First-principles data

Calculations on Zn2Ga3AlIn2 (#71) with OFR2 yield a calculated band gap of 0.00 eV.

With r2SCAN+rVV10, we obtain for Ga3B2As5 (#119) a formation energy of -0.15 eV per atom.

With r2SCAN with HSE06 band edges, we obtain for the largely disordered Ca3Ir/amorphous ZrO2 interface, with 4.5 O/nm² at the interface (remark: a learned potential made the glass; doubtful) a hole barrier of 4.389 eV.

With HSE06, we obtain for Co3CuAl4 (#123) a density of states within about 0.4 eV of the Fermi level of 0.228 states/eV per atom.

Experiment gives unstrained ReO3 (Pm-3m) a resistivity of 9.2 μΩ cm (295 K). With r2SCAN, we obtain for cubic ReO3 (+1% uniaxial strain along [111]) a resistivity at 300 K of 6.1 μΩ cm.

Calculations on Au12In5Si2 (C2/m) with r2SCAN yield a nearest neighbours (Au–Si) of 2.56 Å and a nearest neighbours (Au–In) of 2.79 Å.

Calculations on Al0.1875Ga0.8125N/In0.25Al0.125Ga0.625N on Al0.1875Ga0.8125N(0001) with HSE06 + SOC (remark: this method failed a lab check: barrier for holes) yield a hole barrier from the first layer into the second of -0.389 eV.

Calculations on Ca4Au4Bi3As (#44) with PET-OMat-S (machine-learned potential) yield a formation energy of -0.69 eV per atom.

Calculations on YAgAu (Cmcm) with r2SCAN (remark: metallic, and in good metals electrons carry most of the heat) yield an electronic thermal conductivity by Wiedemann Franz at 300 K of 34 W/(m K), a bulk over shear modulus of 2.77, a longitudinal sound speed of 3.65 km/s, a transverse sound speed of 1.80 km/s, a mean sound speed of 2.02 km/s, a Debye temperature of 218 K and a minimum lattice thermal conductivity of 0.53 W/(m K).

Calculations on WMn2B (#63) with r2SCAN yield a field gradient Vzz (W) of 15.8 ×10²¹ V/m², a field gradient's asymmetry (W) of 0.11, a field gradient Vzz (Mn) of -1.83 ×10²¹ V/m², a field gradient's asymmetry (Mn) of 0.44, a quadrupole coupling size (Mn) of 14.6 MHz and a highest NQR line (Mn) of 4.24 MHz.

Calculations on the (110) surface of Fe5Pt2PdNi2 (Pmmm) (4.3 Å film) with PBEsol yield a density of states within about 0.2 eV of the Fermi level of 1.008 states/eV per atom, a spin polarisation near the Fermi level of -55.82 % and a largest spin moment on one atom of 3.036 μB.

Calculations on Nb3WTi2C6 (#164) with r2SCAN+SOC yield a volume of 10.7 Å³ per atom.

Calculations on Fe2(TeO3)Cl2 (#11) with r2SCAN+U+rVV10 yield a field gradient Vzz (Te) of -44.1 ×10²¹ V/m² and a field gradient's asymmetry (Te) of 0.11.

With HSE06, we obtain for Zr2N2Te (#71) (+3% biaxial strain in the (001) plane) a calculated smallest direct gap of 1.181 eV, a median energy of the optical transitions of 5.097 eV, an energy relative to the unstrained cell of 26.76 meV/atom and a mean in-plane stress, positive in tension of 7.283 GPa.

Calculations on a (101) slab of Mg4ZrAg (#123) (top layer Mg, then Mg and ZrAg) with r2SCAN yield an outer atoms move out from slab middle (Mg) of -0.09 Å.

Calculations on LaRh2(110) on an InAs(110) substrate with r2SCAN+rVV10 with HSE06 band edges (remark: this method failed a lab check: a barrier's change between two metals on one substrate) yield an electron barrier of -0.29 eV and a hole barrier of 0.58 eV.

With r2SCAN, we obtain for Zr2Ni2InSb (#122) a bulk modulus of 129 GPa.

With r2SCAN, we obtain for PdB2O4 (#122) a calculated least direct gap of 1.30 eV.

With r2SCAN, we obtain for La3Au8Sn3 (#12) a resistivity times mean free path along worst axis of 31.0 ×10⁻¹⁶ Ω m².

Calculations on α-Mg2V2O7 with derived from AMSET without the carriers' screening of phonons (r2SCAN's bands fitted to HSE06's, with spin-orbit coupling), and from the phonons' Boltzmann equation (r2SCAN) yield a peak figure of merit with electrons at 900 K for the lattice scaled from 300 K of 0.0064.

With HSE06, we obtain for LaLuV2O8 (#119) (-0.5% biaxial strain in the (001) plane) a calculated band gap of 4.60 eV.

With r2SCAN+rVV10, we obtain for Rb(NH3)2Cl (Ibam) a hole mass (along a) of 2.6 m_e, a hole mass (along b) of 3.4 m_e and a hole mass (along c) of 5.2 m_e.

Calculations on YPtNiIn (#186) with MN12-SX yield a density of states within about 0.4 eV of the Fermi level of 0.468 states/eV per atom.

Calculations on conduction electrons in YbB6 (#221) with r2SCAN + SOC (remark: The undoped crystal's own electrons and holes change the coefficient by 10 μV/K or more up to 10²¹ per cm³ at 300 K, up to 10²¹ at 600 K and up to 10²¹ at 900 K, and the second set's often at heavier doping and lower temperature too. Those values hang on the gap, and on giving electrons and holes the same relaxation time. r2SCAN usually makes a gap too narrow) yield a Seebeck coefficient at 900 K (doping 1e+18 per cm³) of -91 μV/K, a Seebeck coefficient at 900 K (doping 1e+19 per cm³) of -91 μV/K, a Seebeck coefficient at 900 K (doping 1e+20 per cm³) of -90 μV/K and a Seebeck coefficient at 900 K (doping 1e+21 per cm³) of -82 μV/K.

With r2SCAN, we obtain for Ta2NbV (#123) a reflectance (450 nm) of 51 %, a reflectance (550 nm) of 52 %, a reflectance (633 nm) of 53 % and a reflectance (650 nm) of 55 %.

Calculations on FrRbSO4 (P3m1) with r2SCAN yield a volume of 20.1 Å³ per atom.

With r2SCAN+U, we obtain for BiMnO3 (C2/c) a bulk modulus of 105 GPa.

Calculations on Sn2HfGeN4 (#8) (+3% uniaxial strain along [010]) with RS-DDH yield a calculated band gap of 1.90 eV.

With r2SCAN+rVV10 and r2SCAN, we obtain for C24H20BCs (I-42m) an elastic constant (C11) of 13.0 GPa, an elastic constant (C12) of 7.2 GPa, an elastic constant (C13) of 4.7 GPa, an elastic constant (C33) of 21.5 GPa, an elastic constant (C44) of 2.2 GPa and an elastic constant (C66) of 8.8 GPa.

Calculations on Cs2CrCl4 (Cmce) with r2SCAN+U+rVV10 yield a nearest neighbours (Cr–Cl) of 2.40 Å and a nearest neighbours (Cs–Cl) of 3.45 Å.

Calculations on MoSiP3O11 (#167) with r2SCAN+U and HSE06 yield a static dielectric constant of 4.9.

Calculations on Zr2Se3S (Pmn21) with r2SCAN (remark: signs depend on the cell's orientation) yield a second-harmonic coefficient (d33) of 26.1 pm/V, a second-harmonic coefficient (d32) of -11.4 pm/V and a second-harmonic coefficient (d31) of -10.4 pm/V.